DFT results

ZnTi3N (space group P63/mmc, No. 194) / DFT-LDA / heat of formation: -1.00 eV per atom
GaTa4C3 (space group P63/mmc, No. 194) / r2SCAN meta-GGA / modulus of elasticity in shear: 158 GPa / Young modulus: 392 GPa
GaTa2Zr (space group Cmcm, No. 63) / r2SCAN meta-GGA / gallium 4p occupation number per atom: 2.5 / centroid of the occupied Ga 4p PDOS (E_F = 0): -2.18 eV
AlZn11Sc (space group C2/m, No. 12) / r2SCAN meta-GGA (remark: metallic, and in good metals electrons carry most of the heat) / K/G: 1.62 / compressional wave velocity: 5.07 km/s / speed of sound (transverse waves): 2.95 km/s / mean sound velocity v_m: 3.27 km/s / θ_D: 396 K / minimal lattice thermal conductivity (k_min): 1.0 W m-1 K-1
Fe6CoNi (space group R-3m), neutral Co-on-Fe antisite (next to 8 Fe), 32-atom cell, from the pure elements / r²SCAN+rVV10 / formation energy E_f: -0.46 eV
Ga4Al4TeSe7 (space group P3m1) / PET-MAD-S 1.6+D3(BJ) (machine-learned potential) / VRH shear modulus G: 18.08 GPa / VRH Young's modulus: 45.18 GPa / c11: 95.86 GPa / c12: 26.08 GPa / c13: 9.85 GPa / c33: 31.72 GPa
LiBS3 (space group Pnma, No. 62) / r2SCAN meta-GGA / heat of formation: -0.71 eV per atom
K2Tl2PbCl6 (space group C2/m) / r²SCAN+rVV10 / electron effective mass at 9° from the normal to the ab plane: 0.47 m_e / electron mass parallel to the b-axis: 0.50 m_e / effective mass of electrons at an angle of 9° to the crystallographic a axis: 2.4 m_e
NpK3Cl6 (space group P21/c, No. 14) / r²SCAN+rVV10 shifted to the HSE06 gap / zero-frequency electronic refractive index: 1.60 / high-frequency relative permittivity: 2.57 / 589 nm refractive index: 1.62 / long-wavelength birefringence: 0.017 / 589 nm birefringence: 0.020 / Abbe number: 45
SrEuHf2O6 (space group Cmmm) / r2SCAN meta-GGA / n-type DOS effective mass: 0.56 m_e / 300 K effective density of conduction-band states N_C: 1.1e+19 cm^-3 / energy distance to the next-lowest conduction band with the same spin orientation: 0.04 eV / density-of-states mass m_d* for holes: 22 m_e / VB effective density of states at 300 K: 2.6e+21 cm^-3 / ΔE to next VB (same spin): 0.03 eV
RuIrCu (space group P4/nmm) / GGA-PBEsol / cell volume per atom: 13.0 A^3/atom
Ho3Ni2Sn3 (space group Cmcm) / r2SCAN meta-GGA / average formation energy E_f for a vacancy set: 1.74 eV
Nb3CrS6 (space group P6322, No. 182) / r²SCAN with spin–orbit coupling / magnetocrystalline anisotropy constant: -0.13 MJ/m³ / E_MCA: -0.15 meV per magnetic atom / spin magnetisation: 0.20 T [experiment: saturation moment per atom = 0.27 μB (magnetometry)]
D019 Fe3Sn (space group P63/mmc) / GGA-PBEsol / current-weighted MFP at 300 K: 7.7 nm / spin polarisation of the current towards the majority spin: 55 %
CuPd4Sr2Sb3 (space group P-4m2, No. 115) / r2SCAN meta-GGA / unscreened Drude plasma energy: 4.21 eV / minimum principal-axis bare plasma energy ħω_p,min: 3.45 eV / first (lowest) plasmon energy: 12.56 eV / plasmonic quality factor −ε_1/ε_2 at 633 nm: 0.26 / fraction of incident sunlight absorbed by an opaque specimen: 45 % / daylight transmittance of a 10 nm film: 43 %
Y2HoSmN4 (space group P2/m, No. 10) / r2SCAN meta-GGA (remark: 4f levels left out) / E_above_hull: 13 meV per atom / crystal density: 7.63 g/cc
RuLa2Ge2 (space group C2/m, No. 12) / r2SCAN meta-GGA / orbital-resolved DOS at E_F for La 5d (eV⁻¹ per La atom): 0.73 / orbital-resolved DOS at E_F for La 4f (eV⁻¹ per La atom): 0.071 / orbital-resolved DOS at E_F for Ru 4d (eV⁻¹ per Ru atom): 0.66 / orbital-resolved DOS at E_F for Ge 4s (eV⁻¹ per Ge atom): 0.026 / orbital-resolved DOS at E_F for Ge 4p (eV⁻¹ per Ge atom): 0.26
Sr2GeP2 (space group P21/c) / r²SCAN+rVV10 shifted to the HSE06 gap / zero-frequency electronic refractive index: 3.15 / high-frequency relative permittivity: 9.90 / 589 nm refractive index: 3.42 / long-wavelength birefringence: 0.277 / 589 nm birefringence: 1.730 / direct absorption onset at α = 1 μm⁻¹: 1.40 eV
SrEuO2H2I2 (space group Cm, No. 8) / r2SCAN meta-GGA / size of the spin moment per europium atom with spin-orbit interaction included: 6.71 μ_B / total spin moment (SOC included): 6.98 μB per formula unit
Sn5MnCo4Cu10S20 (space group I-4, No. 82) / r2SCAN meta-GGA / E_above_hull: 0.0 meV per atom / energy of cohesion: 3.91 eV per atom / crystal density: 4.58 g/cc / formation enthalpy with spin-orbit coupling: -0.494 eV per atom
BaCuSi (space group P4/nmm) / r2SCAN meta-GGA / density of states within about 0.2 eV of the Fermi energy: 0.482 states/eV per atom
SrBa2O3 (space group Immm, No. 71), electrons / r²SCAN with spin–orbit coupling / peak relaxation-time-normalized power factor at 300 K: 9.8 ×10¹⁰ W/(m K² s) / peak relaxation-time-normalized power factor at 600 K: 28 ×10¹⁰ W/(m K² s) / peak relaxation-time-normalized power factor at 900 K: 50 ×10¹⁰ W/(m K² s)
Cu3ZrSc2 (space group P4/mmm, No. 123) / r2SCAN meta-GGA / scandium 3d occupation number per atom: 1.9 / centroid of the occupied Sc 3d PDOS (E_F = 0): -1.95 eV / zirconium 4d occupation number per atom: 3.3 / centroid of the occupied Zr 4d PDOS (E_F = 0): -1.96 eV / copper 3d occupation number per atom: 9.7 / centroid of the occupied Cu 3d PDOS (E_F = 0): -3.38 eV
CaH2CdO2Cl2 (space group P3m1, No. 156) / GGA-PBEsol (remark: doubtful) / hole eff. mass (directional harmonic avg.): 1.682 m_e
NiPd3Mn2 (space group C2/m, No. 12) / AM05 / density of states within about 0.2 eV of the Fermi energy: 0.685 states/eV per atom / DOS spin polarization near E_F: -31.46 % / maximum site-projected spin moment: 3.945 μ_B
NbN(100) contact to 1L SnS2 / r²SCAN+rVV10 (remark: the sheet didn't stay whole) / interfacial spacing: 2.47 angstrom / work function Φ of the contact: 3.17 eV / change in vacuum level upon adsorption of the 2D material: 1.97 eV
NiSi(001) deposited on SrIn2O4(001) / r²SCAN+rVV10 (remark: this method failed a lab check: work of separation) / W_sep: 2.33 J/m²
Bi2NiZr3Hf3 (space group P-62m, No. 189) / r2SCAN meta-GGA / reflectance trough wavelength: 420 nm / reflectance R(λ_dip): 42 %
B2 RuSc / GGA-PBEsol / bulk modulus B: 157 GPa
CrTiSbO6 (space group P42nm) / r²SCAN+U and HSE06 / ν of the strongest IR band: 444 1/cm / integrated IR intensity (strongest peak): 2780 km/mol / sum of infrared (IR) band intensities: 11239 km/mol / max. polar LO freq.: 812 1/cm
NiHoGe2 (space group Cmcm, No. 63) / r2SCAN meta-GGA / ρ × λ (worst axis): 23.5 ×10⁻¹⁶ Ω m²
V5SiC2 (space group I4/mcm, No. 140) / GGA-PBEsol / modulus of elasticity in shear: 186 GPa / Young modulus: 451 GPa